| Compound | Space group | System | Theory | Remark | Result | experimental value |
|---|---|---|---|---|---|---|
| a-Al–Si–O–N (22.7 at.% Al, 18.6 at.% Si, 34.1 at.% O and 24.7 at.% N) | - | - | r2SCAN+rVV10 | a learned potential made the glass; this method failed its lab check; its conductivities tend to be low | κ at room temperature in the Allen-Feldman model 1.33 W m⁻¹ K⁻¹; thermal diffusivity α at room temperature 0.600 mm²/s | - |
| Ga3Pd4 | R-3, #148 | - | r2SCAN | - | real permittivity ε′ at 633 nm -7.5; Im(ε) at 633 nm 16 | - |
| Au2Cu9Pt | P4/mmm, #123 | - | r2SCAN | - | imaginary part of the dielectric constant due to interband transitions at 0.5 eV 113; imaginary part of the dielectric constant due to interband transitions at 0.75 eV 90; imaginary part of the dielectric constant due to interband transitions at 1 eV 29; imaginary part of the dielectric constant due to interband transitions at 1.25 eV 18; imaginary part of the dielectric constant due to interband transitions at 1.5 eV 15; imaginary part of the dielectric constant due to interband transitions at 2 eV 12 | - |
| PuCa2LiS4 | P2/m, #10 | - | r2SCAN | - | electron effective mass 15.00 m0 | - |
| cobalt titanate | R3c, #161 | - | r2SCAN | - | mean atomic volume 10.2 Å3/atom | CoTiO3 (R-3): volume 10.31 Å³/atom (diffraction) |
| ZrGaBr5 | C2/c, #15 | - | HSE06 | - | theoretical band-gap energy 2.62 eV | - |
| rock-salt manganese telluride | - | - | r2SCAN+rVV10 | - | distance between the nearest manganese and tellurium atoms 2.90 Å | - |
| rutile SnO2 | P42/mnm | Al on Sn's site next to Ta on Sn's site | PBE0 | - | Eb (Al_{Sn}× + Ta_{Sn}• → (Al_{Sn}–Ta_{Sn})•, energy released on pairing) 0.13 eV; Eb (Al_{Sn}′ + Ta_{Sn}• → (Al_{Sn}–Ta_{Sn})×, energy released on pairing) 0.50 eV | - |
| Co2La6Ge | Immm, #71 | - | r2SCAN | - | resistivity × MFP, worst axis 51.0 ×10⁻¹⁶ Ω m² | - |
| CsBr3 | Pnma | - | r2SCAN+rVV10 and r2SCAN | - | hole polaron coupling constant (Froehlich alpha) 7.24; averaged LO-phonon energy ELO 14 meV | - |
| Hf4SrS8 | C2/m, #12 | - | r2SCAN+rVV10 | - | magnetic moment 0.00 Bohr magnetons per atom | - |
| Al3Pt2Ca | C2/m, #12 | - | r2SCAN | - | theoretical SOC-corrected band gap 0.00 eV | - |